1. Pt3B2 in R-3c: DFT-r2SCAN average net Bader charge per Pt atom -0.26 e, average net Bader charge per B atom 0.39 e
2. α-AgSbS2 in C2/c, interstitial H: DFT-HSE06 transition level ε(+/-) measured from the VBM 1.44 eV, transition level ε(+/-) measured down from the CBM 0.68 eV
3. GeS2 in I-42d: DFT-HSE06 E_form -0.40 eV per atom [lab value: GeS2 (P21/c): formation enthalpy = -125 kJ/mol (at 298 K, by fluorine bomb calorimetry)]
4. TiNbVZn in P4mm, #99: DFT-r2SCAN density of states at the Fermi level 1.02 per eV per atom